r2SCAN+rVV10 run on CsCuBr3(110) slab (space group C2221), terminated by Cs over Br finished: outer atoms move out from slab middle (Cs) = -0.23 Å
r2SCAN+rVV10 run on Rb2SbCl3F2 (space group P-1) finished: elastic constant (C11) = 30.1 GPa, elastic constant (C12) = 15.0 GPa, elastic constant (C13) = 16.6 GPa, elastic constant (C22) = 29.3 GPa, elastic constant (C23) = 16.9 GPa, elastic constant (C33) = 37.4 GPa
r2SCAN run on HfNbN2 (space group Pbcm) finished: mean Bader charge (Hf) = 2.00 e, mean Bader charge (Nb) = 1.58 e, mean Bader charge (N) = -1.79 e
r2SCAN run on TiSnSb (space group Fddd) finished: interband ε2 (0.5 eV) = 62, interband ε2 (0.75 eV) = 46, interband ε2 (1 eV) = 34, interband ε2 (1.25 eV) = 29, interband ε2 (1.5 eV) = 29, interband ε2 (2 eV) = 25
r2SCAN run on ZrNi2Rh (space group P4/mmm) finished: colour CIELAB (L*) = 83, colour CIELAB (a*) = -2, colour CIELAB (b*) = -2, colour CIELAB (C*) = 3
optB86b-vdW run on Ti2SnC MAX phase finished: lattice constant a = 3.157 Å, lattice constant c = 13.671 Å [observed: a = 3.163, c = 13.675 Å]
HSE06 run on Sr5V3O13(10-11) slab (space group P63/m), terminated by a half-occupied layer of O over a half-occupied layer of Sr, O, a half-occupied layer of O and SrVO, from the bulk band edges finished: surface ionization energy = 7.0 eV
r2SCAN+U run on ZnFeP2O7 (space group P-1) finished: energy above hull = 6 meV/atom, density = 4.02 g/cm³
r2SCAN+rVV10 run on Rb2MnSnTe4 (space group Fddd) finished: electrons per atom (filled shells, Sn 5p) = 2.4, electrons per atom (filled shells, Te 5s) = 1.8, band centre from the valence band top (filled shells, Te 5s) = -10.37 eV, electrons per atom (filled shells, Te 5p) = 4.7, band centre from the valence band top (filled shells, Te 5p) = -1.75 eV
r2SCAN+rVV10 run on Ta3Te2 (space group I4/mmm) finished: formation energy = -0.3 eV/atom
r2SCAN with HSE06 band edges run on K2MgH4 (space group I4/mmm), Al-on-Mg substitution finished: unpaired electrons (charge +1) = 0.00, unpaired electrons (charge 0) = 1
r2SCAN run on Y2Pt3AlSi4 (space group P-4m2) finished: states at the Fermi level = 0.26 per eV per atom
r2SCAN run on LaScRuO6 (space group P312) finished: elastic constant (C11) = 230 GPa, elastic constant (C12) = 128 GPa, elastic constant (C13) = 98.4 GPa, elastic constant (C33) = 151 GPa, elastic constant (C44) = 52.1 GPa, elastic constant (C15) = -18.6 GPa
MEAM (force field) run on Mn7Co (space group R-3m) finished: bulk modulus = 146 GPa
r2SCAN run on MoCr2PtN (space group P4/mmm) finished: log moment slope with log volume = 1.31, hydrostatic bulk modulus = 219 GPa
r2SCAN run on LaHg3Al (space group I4mm), +1% biaxial strain in the (001) plane, other dimensions held finished: lowest optical phonon at the zone centre (negative if imaginary) = 31.23 cm⁻¹